r2SCAN run on Sc₆Au₂ON (Fm3̄m) finished: states at Fermi level with spin-orbit coupling = 0.84 per eV per atom
HSE06+D3 run on C₅H₁₀N₂O₇P₂ (P1̄), at 4 gigapascals finished: volume = 8.0 Å³/atom; vs measured: C5H10N2O7P2 (P-1) at ambient pressure: volume = 9.14 Å³/atom (298 K, diffraction)
PBEsol run on MgTiN2 (R-3m) finished: bulk modulus = 213 GPa
r2SCAN+rVV10 run on BaSn₂Bi₂ intermetallic (R3̄m) finished: field gradient Vzz (Ba) = -0.34 ×10²¹ V/m², field gradient's asymmetry (Ba) = 0.00, quadrupole coupling size (Ba) = 1.94 MHz, highest NQR line (Ba) = 0.969 MHz, field gradient Vzz (Sn) = -3.27 ×10²¹ V/m², field gradient's asymmetry (Sn) = 0.00
r2SCAN+rVV10 run on NdTe (100) (Fm3̄m)/V₂AlC (101̄0) (P6₃/mmc) finished: work of separation = 1.19 J/m², shortest distance across = 2.50 Å, contact potential = -0.847 eV
PBEsol run on LiAlC (lithium aluminum carbide) (F4̄3m) finished: mean electron effective mass = 0.26 m_e
PBEsol run on Ga₅Al₃Sb₄As₄ (Amm2) finished: formation energy = -0.21 eV/atom
r2SCAN run on Mn2NiCuSb2 (R3m) finished: elastic constant (C11) = 173 GPa, elastic constant (C12) = 68.3 GPa, elastic constant (C13) = 61.6 GPa, elastic constant (C33) = 178 GPa, elastic constant (C44) = 47.3 GPa, elastic constant (C14) = -8.3 GPa
r2SCAN run on Y₂Mo₃Ge₄ (yttrium molybdenum germanide) (Pnma) finished: electrons per atom (filled shells, Y 4d) = 2.2, band centre from the Fermi level (filled shells, Y 4d) = -2.98 eV, electrons per atom (filled shells, Mo 4d) = 5.4, band centre from the Fermi level (filled shells, Mo 4d) = -2.47 eV, electrons per atom (filled shells, Ge 4s) = 1.3, band centre from the Fermi level (filled shells, Ge 4s) = -9.48 eV
HSE06 run on K₃HCl₂ (P3̄m1) finished: calculated band gap = 4.66 eV
DD-RSH-CAM run on rock-salt sodium chloride (Fm3̄m) finished: calculated band gap = 8.76 eV; vs measured: band gap = 8.97 eV
r2SCAN run on Sc2Pt2Ga3Ge (Cm) finished: absorption of a small sphere in water (400 to 700 nm) = 13 μm²/μm³, absorption of a small sphere in water (700 to 1350 nm) = 4.7 μm²/μm³
r2SCAN run on HgAs₂O₆ (P3̄1m) finished: density = 7.16 g/cm³, energy above competing phases = -55 meV/atom, cohesive energy = 3.72 eV/atom
PBEsol run on KVCl₆ (potassium vanadium chloride) (F4̄3m), (110) face, film 6.8 angstroms in thickness finished: surface electron affinity = 6.22 eV
HSE06 run on amorphous HfSiO4, interstitial Na, mean over sites (remark: this method failed its lab check; a learned potential made the glass; the carrier often lies away from the defect) finished: transition level above valence band (+1/0) = 5.09 eV, transition level below conduction band (+1/0) = 0.84 eV
HSE06 run on MgCdS₂ (magnesium cadmium sulfide) (P3m1) finished: calculated band gap = 2.70 eV